Laboratory data

composition	unit cell volume (measured)
C7H7NO3 (P-1, Z = 2, 150 K, diffraction)	334.3 Å³, or 9.29 Å³ per atom
ZnNaAs (C38, P4/nmm, 6 atoms per cell)	123.6 Å³, or 20.60 Å³ per atom
CeSiNO2 (P63/mcm, 30 atoms per cell, diffraction)	431.3 Å³, or 14.38 Å³ per atom
ThTl3 (L12, Pm-3m, Z = 1, 298 K, X-ray powder diffraction)	107 Å³, or 26.76 Å³ per atom
CeB6 (simple cubic hexaboride, Pm-3m, Z = 1, single crystal, lattice parameter measurement on grown crystals)	70.55 Å³, or 10.08 Å³ per atom
CsUNbO6 (P21/c, 36 atoms per cell, diffraction)	665.8 Å³, or 18.50 Å³ per atom
UNiGe (Pnma, 12 atoms per cell, polycrystal, X-ray diffraction)	213.3 Å³, or 17.77 Å³ per atom
ZnS (zincblende, F-43m, Z = 4, 298 K)	159.5 Å³, or 19.94 Å³ per atom
TlCo2S2 (I4/mmm, Z = 2, diffraction)	181.3 Å³, or 18.13 Å³ per atom
AmSb (rocksalt, Fm-3m, 8 atoms per cell, as cast)	243.3 Å³, or 30.41 Å³ per atom
LiMnPO4 (Pnma, 28 atoms per cell, 150 K, four-circle X-ray diffraction)	300.1 Å³, or 10.72 Å³ per atom
Ho2Si3Rh (P63/mmc, 24 atoms per cell)	438.5 Å³, or 18.27 Å³ per atom
Na2LiYSi6O15 (Cmce, 200 atoms per cell, diffraction)	2648 Å³, or 13.24 Å³ per atom
K4Li2TiGe4O13 (P4nc, Z = 2, 293 K, diffraction)	696.8 Å³, or 14.52 Å³ per atom
CrCl2 (Pnnm, 6 atoms per cell, diffraction)	137.3 Å³, or 22.88 Å³ per atom
MoO3 (alpha, orthorhombic layered, Pnma, Z = 4, powder, Pbnm setting, diffraction)	203 Å³, or 12.69 Å³ per atom
BaCoO3 (P63/mmc, Z = 2, powder)	131.1 Å³, or 13.11 Å³ per atom
PbTe (Fm-3m, 8 atoms per cell, 300 K)	268.6 Å³, or 33.57 Å³ per atom
LaYbSe3 (Cmcm, 20 atoms per cell, diffraction)	528.2 Å³, or 26.41 Å³ per atom
Ca2Al2SiO7 (P-421m, Z = 2, diffraction)	301.6 Å³, or 12.57 Å³ per atom
K2ScSi2O6F (P42/mnm, Z = 4, 293 K, diffraction)	665.9 Å³, or 13.87 Å³ per atom
Yb5Au3 (I4/mcm, Z = 4, diffraction)	866 Å³, or 27.06 Å³ per atom
Fe2P (C22 type, P-62m, Z = 3)	102.9 Å³, or 11.44 Å³ per atom
BaTiO3 (cubic, Pm-3m, Z = 1, above 120 C transition)	64.44 Å³, or 12.89 Å³ per atom
Lu7Ni2Te2 (Imm2, 22 atoms per cell, diffraction)	539.9 Å³, or 24.54 Å³ per atom
Co2MnSn (L2_1 full Heusler, Fm-3m, Z = 4)	216 Å³, or 13.50 Å³ per atom
Ti (P63/mmc, 2 atoms per cell, diffraction)	35.27 Å³, or 17.64 Å³ per atom
NaC5P2O11N2H17 (P-1, Z = 2, 193 K, diffraction)	682.6 Å³, or 8.98 Å³ per atom
Ca5Ag3 (tetragonal, I4/mcm, Z = 4)	970.1 Å³, or 30.32 Å³ per atom
Be4N6O19 (P3, Z = 3, diffraction)	1043 Å³, or 11.99 Å³ per atom
RbCN5H (P21/c, Z = 8, 100 K, diffraction)	833.5 Å³, or 13.02 Å³ per atom
Cs2LiVO4 (Cmc21, Z = 4)	608.7 Å³, or 19.02 Å³ per atom